{"formula": "KIrS2", "sg": "R3m", "xc": "PBEsol+SOC", "Debye temperature (elastic) [K]": 310.7}
{"formula": "hollandite TiO2", "sg": "I4/m", "lab value": "TiO2 (P42/mnm): volume = 10.41 Å³/atom (diffraction)", "xc": "r²SCAN", "volume per atom [Å³/atom]": 13}
{"formula": "orthorhombic SnGa10Zn2", "sg": "Fmmm", "xc": "r²SCAN", "mean atoms-in-molecules (AIM) basin volume for Zn [Å3]": 15.8, "mean atoms-in-molecules (AIM) basin volume for Ga [Å3]": 18.4, "mean atoms-in-molecules (AIM) basin volume for Sn [Å3]": 27.3}
{"formula": "TiNi5Pt6", "sg": "Cmmm", "xc": "r²SCAN", "Fermi-level density of states [per eV per atom]": 0.80}
{"formula": "normal spinel In2MgS4", "xc": "evGW0 from r2SCAN", "smallest direct gap from eigenvalue self-consistent GW0 [eV]": 3.25}
{"formula": "monoclinic ScRbGeS4", "sg": "P2_1/m", "xc": "r2SCAN+rVV10", "n-type DOS effective mass [m_e]": 1.8, "conduction-band effective DOS at 300 K [cm⁻³]": 6.1e+19, "energy separation to the next conduction band [eV]": 0.29, "hole effective mass m_p* [m_e]": 1.3, "hole density-of-states effective mass [m_e]": 5.2, "valence-band effective DOS at 300 K [cm⁻³]": 3e+20}
{"formula": "hexagonal TaHf2B6", "sg": "P6/mmm", "xc": "r²SCAN", "size of the Ta NMR quadrupolar coupling C_Q [MHz]": 999, "Ta NQR frequency ν_NQR (highest line) [MHz]": 214, "electric field gradient (EFG) V_zz at boron nuclei [×10²¹ V/m²]": -0.15, "asymmetry parameter of the electric field gradient at B": 0.42, "size of the B NMR quadrupolar coupling C_Q [MHz]": 0.148, "B NQR frequency ν_NQR (highest line) [MHz]": 0.076}
{"formula": "tetragonal SnCdAg2Se4", "sg": "I-42m", "case": "holes", "xc": "r2SCAN+SOC", "remark": "The undoped crystal's own electrons and holes change the coefficient by 10 μV/K or more up to 10¹⁸ per cm³ at 300 K, up to 10¹⁹ at 600 K and up to 10²⁰ at 900 K, and the second set's often at heavier doping and lower temperature too. Those values, of which some even have their sign reversed, hang on the gap, and on giving electrons and holes the same relaxation time. r2SCAN usually makes a gap too narrow. HSE06 gives these bands a gap of 0.65 eV", "Seebeck coefficient (1e+18 cm⁻³ doping, 900 K) [μV/K]": -75, "Seebeck coefficient (1e+19 cm⁻³ doping, 900 K) [μV/K]": 4, "Seebeck coefficient (1e+20 cm⁻³ doping, 900 K) [μV/K]": 280, "Seebeck coefficient (1e+21 cm⁻³ doping, 900 K) [μV/K]": 156}
{"formula": "AgNO3", "sg": "R3c", "case": "Co on Ag's site", "xc": "r2SCAN with HSE06 band edges", "remark": "further charges may be stable", "ZPL position for hole capture by a center of charge 0 [eV]": 2.48, "E_rel (h⁺ capture at q = 0) [eV]": 0.44, "mean phonon energy ħω for hole capture at q = 0 [meV]": 92, "classical activation energy for non-radiative capture of a hole by the defect with charge 0 [eV]": 2.36, "PL peak position for radiative hole capture by the 0 charge state [eV]": 2.04, "luminescence band width at 300 K for capture of a hole by the defect with charge 0 [eV]": 0.49}
{"formula": "tetragonal Au3NiSc4", "sg": "P4/mmm", "xc": "r²SCAN", "DOS at E_F with SOC [per eV per atom]": 0.63}
{"formula": "monoclinic UMg2Rb3S6", "sg": "C2/m", "xc": "r2SCAN+rVV10", "rubidium 4p occupation number per atom": 6.0, "band center ε_4p − E_VBM of occupied Rb states [eV]": -10.79, "uranium 6d occupation number per atom": 2.6, "uranium 5f occupation number per atom": 2.8, "band center ε_5f − E_VBM of occupied U states [eV]": -0.82, "sulfur 3p occupation number per atom": 5.0}
{"formula": "monoclinic YTeH", "sg": "C2/m", "xc": "r2SCAN+rVV10", "remark": "doubtful", "hole effective mass (harmonic mean over directions) [m_e]": 0.929}